crystal & space group & case & lab value & theory & remark & result \\
\hline
InScN₂ & I4₁/amd & under 7.5 GPa pressure & - & r2SCAN & - & wavenumber of the lowest-lying optical phonon at the Brillouin zone centre (negative if imaginary) 151.4 cm^-1; Tr(κL)/3 at 300 K 19.76 W/(m·K); phonon thermal conductivity κph in the plane normal to c at 300 K 20.39 W/(m·K); κph ∥ c at 300 K 18.50 W/(m·K); lattice thermal conductivity (κxx + κyy + κzz)/3 at 300 K with one isotope per element 19.78 W/(m·K) \\
Cs2NaNiCl6 & P-3m1 & - & - & r2SCAN+U+rVV10 & - & principal component of the electric field gradient at the cesium site 5.30 ×10²¹ V/m²; asymmetry parameter of the electric field gradient at Cs 0.00; absolute value of the nuclear quadrupole coupling constant of cesium 0.440 MHz; highest NQR transition frequency for Cs 0.094 MHz; principal component of the electric field gradient at the sodium site -0.46 ×10²¹ V/m²; asymmetry parameter of the electric field gradient at Na 0.00 \\
ScTaAl2 & P4/mmm & - & - & r2SCAN & - & largest sphere-integrated spin magnetic moment 0.36 Bohr magnetons \\
InTiZrHf & P4/nmm & - & - & r2SCAN & - & product of resistivity and electron mean free path along the least favourable axis 58.0 ×10⁻¹⁶ Ω m² \\
Li₂KRbSe₂ & P4mm & - & - & r2SCAN+rVV10 shifted to the HSE06 gap & - & long-wavelength refractive index 1.98; electronic contribution to the dielectric constant 3.92; refractive index at 589 nm 2.06; birefringence in the long-wavelength limit 0.013; double refraction for 589 nm light 0.017; Abbe number 16 \\
Al₃MnLi₃O₇ & R3m & - & - & r2SCAN+U & - & modulus of rigidity (G) 93 GPa; Young's modulus of elasticity 231 GPa \\
Co2Pd3Pt3 & Fmmm & - & - & PET-OMat-S (machine-learned potential) & - & volume 14.5 Å^3/atom \\
NbCoIrGa & F-43m & - & - & r2SCAN & - & Curie temperature 223 K \\
Bi2ZnO6 & P-31m & - & Bi2ZnO6 (P42/mnm): optical gap = 1.7 eV (diffuse reflectance) & HSE06 & - & calculated direct band gap 1.18 eV; calculated band gap with SOC 1.20 eV; calculated smallest same-k valence-to-conduction gap with SOC 1.22 eV \\
NbZrPbTlO₆ & R3m & (10-11) facet & - & r2SCAN & - & specific surface energy 0.96 J/m2 \\
Sc₆SiGeC₂ & Fm-3m & (001) plane strained biaxially by +1.6% & - & HSE03 & - & volume 17.8 Å^3/atom \\
orthorhombic SnSe & Pnma & - & shear modulus = 16 GPa (α), Young's modulus = 26.4 GPa (ultrasonic pulse echo), Poisson's ratio = 0.37 (ultrasonic pulse echo), density = 6.179 g/cm³ (orthorhombic, 300 K), bulk modulus = 31 GPa (isothermal) & r2SCAN+rVV10 & - & modulus of rigidity (G) 19.5 GPa; Young's modulus of elasticity 48.4 GPa; Poisson coefficient 0.24; mass density 6.04 g/cc; bulk modulus −V(∂P/∂V) 29.1 GPa; universal elastic anisotropy index 1.7 \\
Co₄W₂NbZrTa₄ & Amm2 & (001) plane strained biaxially by +0.75% & - & PET-OMAD-S (machine-learned potential) & - & wavenumber of the lowest-lying optical phonon at the Brillouin zone centre (negative if imaginary) 82.76 cm^-1 \\
FeAlO₅P & P2₁/c & temp. 300 K & - & r2SCAN+U & - & frequency ω at which the normalized cumulative κL of 100 nm grains reaches 50% 74 cm^-1; frequency ω at which the normalized cumulative κL of 100 nm grains reaches 90% 219 cm^-1 \\
Cr₂MnK₂S₆ & C2/m & - & - & r2SCAN & - & conduction-band density-of-states effective mass 3.2 m_e; conduction-band effective DOS at 300 K 1.4e+20 per cm³; energy separation to the next conduction band of the same spin 0.07 eV; exchange splitting between the conduction band minima of the two spin channels 0.43 eV; hole effective mass mp* 5.0 m_e; hole DOS mass mdh 6.7 m_e \\
ZrCu₂Te₃ & C2/m & CB electrons & - & r2SCAN with spin–orbit coupling & The undoped crystal's own electrons and holes change the coefficient by 10 μV/K or more up to 10²⁰ per cm³ at 300 K, up to 10²⁰ at 600 K and up to 10²⁰ at 900 K, and the second set's often at heavier doping and lower temperature too. Those values hang on the overlap, and on giving electrons and holes the same relaxation time. r2SCAN can close a real gap. HSE06 gives these bands a gap of 0.19 eV & maximum power factor per unit relaxation time (PF/τ) at 300 K 6.7 ×10¹⁰ W/(m K² s); maximum power factor per unit relaxation time (PF/τ) at 600 K 12 ×10¹⁰ W/(m K² s); maximum power factor per unit relaxation time (PF/τ) at 900 K 16 ×10¹⁰ W/(m K² s) \\
HfAg₂BaS₄ & I222 & - & - & r2SCAN and r2SCAN+rVV10 & - & refractive index for light polarized along the a axis 2.514; nb 2.489; refractive index for light polarized along the c axis 2.421 \\
orthorhombic TlI(001)/cubic ZnSe(110) heterojunction & - & - & - & r2SCAN+rVV10 with HSE06 band edges & - & valence band lineup (TlI measured from ZnSe) -0.40 eV \\
CsKFe2S4 & C2 & - & - & r2SCAN+rVV10 & - & absolute value of the nuclear quadrupole coupling constant of potassium 1.02 MHz; highest NQR transition frequency for K 0.572 MHz \\
RhPd2Sb4 & C2/m & - & - & r2SCAN & - & modulus of rigidity (G) 44.7 GPa; Young's modulus of elasticity 118 GPa; Poisson coefficient 0.31; mass density 8.85 g/cc; bulk modulus −V(∂P/∂V) 105 GPa; universal elastic anisotropy index 0.81 \\
Li2ZrTeO6 & R3 & at 600 K & - & r2SCAN & - & force from third-order IFCs as % of that from second-order IFCs at classical thermal displacements 20; four-phonon percentage of the total scattering rate of heat-carrying phonons 15; wave-like tunneling share of κL in percent 20 \\
Ti₇SiN₈ & Fm-3m & - & - & r2SCAN & - & K0 290 GPa \\
C₃S₈ & P-1 & under 3 GPa pressure & - & r2SCAN+D3(BJ) & - & calculated lowest direct band-gap energy E_dir 1.617 eV \\
RuMgLa₂Ca & P4/mmm & - & - & r2SCAN & - & number of interstitial electrons per formula unit 0.20 \\
SnCu₄Mn & F-43m & (1 1 0) facet, top layer 2 Cu, then MnCu₂Sn and, on the other side, top layer MnCu₂Sn, then 2 Cu & - & r2SCAN & - & average surface formation energy 1.45 J/m2; mean tensile surface stress averaged over in-plane directions 0.8 N/m \\
VAuBeO₄ & I-4 & same cell size and shape as BeAgVO₄ & - & LDA & - & wavenumber of the lowest-lying optical phonon at the Brillouin zone centre (negative if imaginary) -74.49 cm^-1 \\
ZrHf₂Te₄SSe & Cm & - & - & r2SCAN+D3(BJ) & - & formation energy per atom -1.23 eV/atom \\
PdYGe₂ & Cmcm & - & - & SevenNet-l3i5 (machine-learned potential) & - & formation energy per atom -0.74 eV/atom \\
La4Al2O9 & P21/c & interstitial La & - & HSE06 & - & charge-state transition level (3+/2+) referenced to the VBM 4.26 eV; charge-state transition level (3+/2+) under the CBM 1.45 eV; charge-state transition level (2+/+) referenced to the VBM 4.75 eV; charge-state transition level (2+/+) under the CBM 0.97 eV; charge-state transition level (+/0) referenced to the VBM 5.14 eV; charge-state transition level (+/0) under the CBM 0.58 eV \\
Co2Sn3S3 & R-3 & - & - & r2SCAN & - & distance to the convex hull 0.0 meV atom⁻¹; cohesive energy 3.91 eV/atom; mass density 6.29 g/cc; formation energy per atom including spin-orbit coupling -0.399 eV/atom \\
LiSrNb2O6F & I-4m2 & - & - & r2SCAN & - & dNN(Nb–O) 1.77 angstrom; dNN(Li–O) 2.11 angstrom; dNN(Nb–F) 2.42 angstrom; dNN(Sr–O) 2.69 angstrom \\
K2NpW3O12 & R-3m & - & - & r2SCAN+U & - & absolute value of the spin moment μS at the Np site (SOC included) 2.44 Bohr magnetons \\